{"compound": "ZnBeS2", "space_group": "No. 115", "method": "PET-OMat-S (machine-learned potential)", "lowest Γ-point phonon frequency excluding acoustic modes (imaginary reported as negative) [cm-1]": 145.5}
{"compound": "SrBr2", "space_group": "Fm-3m", "system": "on the lattice of SrCl2", "method": "r²SCAN", "computed E_gap [eV]": 4.76}
{"compound": "SmI2Br", "space_group": "No. 12", "method": "r2SCAN+rVV10", "remark": "4f moments left out", "net spin moment [μ_B/atom]": 0.00}
{"compound": "CsLuCdS3", "space_group": "R3m", "method": "HSE", "computed smallest direct band-gap energy Eg,dir [eV]": 3.26}
{"compound": "VAlBeO4", "space_group": "No. 63", "method": "r2SCAN+U", "density [g/cm³]": 3.91, "decomposition energy (negative if stable) [meV atom⁻¹]": 93}
{"compound": "In4IrBa", "space_group": "No. 51", "method": "r²SCAN", "shear modulus G [GPa]": 32, "modulus of elasticity in tension [GPa]": 81}
{"compound": "perovskite-type YRh3B", "space_group": "Pm-3m", "method": "MS2", "mean atomic volume [Å^3/atom]": 14.5, "observed": "volume = 14.44 Å³/atom (diffraction)"}
{"compound": "Ti2ScB6", "space_group": "No. 166", "method": "GGA-PBEsol", "average DOS within approximately ±0.4 eV of the Fermi level [states/eV per atom]": 0.201, "shear modulus (VRH average) [GPa]": 251.6, "Hill Young's modulus EH [GPa]": 560.2, "maximum zone-centre phonon frequency ω_max of the modelled cell [cm-1]": 890.6, "formation energy referenced to the P6/mmm phases of TiB2 and ScB2 [meV atom⁻¹]": 9.673, "Poisson's ratio (Hill)": 0.114}
{"compound": "wurtzite SiGe", "system": "+3.6% biaxial strain in the (0001) plane", "method": "GGA-PBEsol", "shear modulus (VRH average) [GPa]": 50.66, "Hill Young's modulus EH [GPa]": 119.0, "elastic stiffness constant C11 [GPa]": 128.9, "elastic stiffness constant C12 [GPa]": 24.10, "elastic stiffness constant C13 [GPa]": 19.69, "elastic stiffness constant C33 [GPa]": 166.3}
{"compound": "PbSnI4", "space_group": "P2/m", "system": "sheet, 2 layers", "method": "PBE+D3(BJ)", "cleavage energy [J m-2]": 0.21}
{"compound": "PdBaO2", "space_group": "No. 123", "method": "r²SCAN", "width of the transparency window above the lowest plasmon [eV]": 0.00, "photon-energy span of the hyperbolic band [eV]": 0.44, "chroma √(a*² + b*²)": 10, "lightness index L*": 46, "redness (a*)": -2, "color coordinate b*": -10}
{"compound": "Zr2ScGe2", "space_group": "No. 127", "method": "r²SCAN", "density [g/cm³]": 6.32, "decomposition energy (negative if stable) [meV atom⁻¹]": 40, "atomisation energy per atom [eV/atom]": 5.50, "DOS(EF) [per eV per atom]": 0.54}
{"compound": "antiperovskite Ca3NSb", "method": "GGA-PBE", "mean atomic volume [Å^3/atom]": 23.1, "observed": "volume = 22.87 Å³/atom (diffraction)"}
{"compound": "KMn2O3", "space_group": "Immm", "method": "r2SCAN+U", "remark": "the magnetic order is undecided", "highest magnetic moment on any atom [Bohr magnetons]": 3.71, "saturation magnetic polarisation Js [T]": 0.00, "magnitude of the spin polarization at the Fermi level [%]": 0.0, "FM stabilisation energy against the most favourable competing order [meV per magnetic atom]": -1}
{"compound": "Sn2NaBr5", "space_group": "No. 11", "method": "r2SCAN+rVV10 with independent particles and HSE06's gap", "IPA optical dielectric constant": 4.56, "Abbe value": 13.2, "polarization anisotropy of the absorption onset [eV]": 0.63, "photovoltaic efficiency limit for an absorber thickness of 500 nm [%]": 2.6, "α(589 nm) [per μm]": 0.00}
{"compound": "NaLiBe2N2", "space_group": "Aea2", "method": "r2SCAN+rVV10", "shear modulus G [GPa]": 36, "modulus of elasticity in tension [GPa]": 93}
{"compound": "Ga2AsSeI", "space_group": "Pmn21", "method": "HSE", "computed E_gap [eV]": 1.56}
{"compound": "Al2AsSb", "space_group": "No. 115", "system": "(100)-oriented surface, 19.1 Å film", "method": "LDA", "surface electron affinity [eV]": 4.49}
{"compound": "U2Pd2In", "space_group": "P4/mbm", "method": "r²SCAN", "mean atomic volume [Å^3/atom]": 22.8}
{"compound": "TbSc4S5", "space_group": "I4/m", "method": "r²SCAN", "formation energy [eV/atom]": -2.13}
{"compound": "Mn3S4", "space_group": "P-1", "method": "r²SCAN", "highest magnetic moment on any atom [Bohr magnetons]": 4.18, "saturation magnetic polarisation Js [T]": 0.00, "FM stabilisation energy against the most favourable competing order [meV per magnetic atom]": -87}
{"compound": "Li2MnIn", "space_group": "F-43m", "method": "r²SCAN", "highest magnetic moment on any atom [Bohr magnetons]": 4.21, "saturation magnetic polarisation Js [T]": 0.67, "magnitude of the spin polarization at the Fermi level [%]": 77, "FM stabilisation energy against the most favourable competing order [meV per magnetic atom]": 38.6}
{"compound": "HfY2O5", "space_group": "No. 8", "method": "HSE", "computed smallest direct band-gap energy Eg,dir [eV]": 4.73, "density [g/cm³]": 6.78, "decomposition energy (negative if stable) [meV atom⁻¹]": 157}
{"compound": "CuHfGeAs", "space_group": "No. 129", "method": "r2SCAN+rVV10", "mean atomic volume [Å^3/atom]": 16.2}